Computed values

r²SCAN run on Ba-Pt-Cu-Ga compound Ba₂Pt₃CuGa₄ in P-4m2, no. 115 finished: absorption of a small sphere in water (400 to 700 nm) = 25 μm²/μm³, absorption of a small sphere in water (700 to 1350 nm) = 5.4 μm²/μm³
PET-MAD run on NiB in Cmcm, (010) surface finished: adsorption energy of whole H2 by a learned potential, which relaxed the structures = -0.10 eV
r2SCAN with the coupling to phonons run on Ti₄SiC₃ MAX phase finished: Sommerfeld coefficient γ in r2SCAN = 11.31 mJ/(mol K²)
r2SCAN+rVV10 run on La₄AsSe₃ in I4/mmm, no. 139 finished: field gradient Vzz (As) = -1.64 ×10²¹ V/m², field gradient's asymmetry (As) = 0.00, quadrupole coupling size (As) = 12.3 MHz, highest NQR line (As) = 6.16 MHz
HSE06 run on Sc3Sb2S in Immm finished: density of states within about 0.2 eV of the Fermi level = 0.299 states/eV per atom
r²SCAN run on zirconium osmium germanide ZrOsGe in P-62m, no. 189, Mössbauer signal from 189Os nuclei finished: isomer shift against a source of ¹⁸⁹Ir (Os) = 0.34 mm/s
PBEsol run on calcium silver indium selenide CaAgInSe₃ in Cm, no. 8 finished: mean electron effective mass = 0.13 m_e
r²SCAN run on titanium copper antimonide TiCuSb in I4/mmm, no. 139 finished: field gradient Vzz (Ti) = -2.15 ×10²¹ V/m², field gradient's asymmetry (Ti) = 0.00, quadrupole coupling size (Ti) = 12.9 MHz, highest NQR line (Ti) = 2.76 MHz, field gradient Vzz (Cu) = -2.73 ×10²¹ V/m², field gradient's asymmetry (Cu) = 0.38
HSE06 run on NaH₂SeI in Pmma, no. 51 finished: calculated least direct gap = 4.58 eV, calculated band gap with spin-orbit coupling = 4.30 eV, calculated least direct gap with spin-orbit coupling = 4.33 eV
r²SCAN run on zircon-type thulium phosphate finished: bulk modulus = 166 GPa; vs experiment: bulk modulus 135 GPa (zircon, high-pressure powder XRD)
PBEsol run on Gd3RhZn2 in P4/mmm finished: lowest optical phonon at the zone centre (negative if imaginary) = 48.87 cm⁻¹
PBEsol run on NiAl (nickel monoaluminide) in P3m1, no. 156 finished: density of states within about 0.2 eV of the Fermi level = 0.584 states/eV per atom, Drude plasma energy (mean over directions) = 4.122 eV, Drude plasma energy (in the basal plane) = 4.133 eV, Drude plasma energy (along c) = 4.100 eV, resistivity times mean free path, ρλ (mean over directions) = 12.48 10⁻¹⁶ Ω m², resistivity times mean free path, ρλ (in the basal plane) = 11.42 10⁻¹⁶ Ω m²
r2SCAN+SOC run on Ag2HgGeTe2S2 in Fmm2, holes (remark: The undoped crystal's own electrons and holes change the coefficient by 10 μV/K or more up to 10¹⁹ per cm³ at 300 K, up to 10²⁰ at 600 K and up to 10²⁰ at 900 K, and the second set's often at heavier doping and lower temperature too. Those values, of which some even have their sign reversed, hang on the overlap, and on giving electrons and holes the same relaxation time. r2SCAN can close a real gap. HSE06 gives these bands a gap of 0.43 eV) finished: highest power factor over relaxation time (300 K) = 17 ×10¹⁰ W/(m K² s), highest power factor over relaxation time (600 K) = 37 ×10¹⁰ W/(m K² s), highest power factor over relaxation time (900 K) = 49 ×10¹⁰ W/(m K² s)
HSE06+BSE run on Mg2Zn3O5 in I-4m2 finished: binding energy of the lowest direct exciton = 0.465 eV, energy of the lowest bright exciton = 2.661 eV, refractive index at 589 nm with excitons = 2.045
HSE06 run on RbFe2SnBr8 in P1 finished: calculated least direct gap = 2.08 eV, calculated band gap with spin-orbit coupling = 2.06 eV
r²SCAN run on V-Mo compound V₂Mo₅ in C2/m, no. 12 finished: colour CIELAB (L*) = 81, colour CIELAB (a*) = -2, colour CIELAB (b*) = 1, colour CIELAB (C*) = 2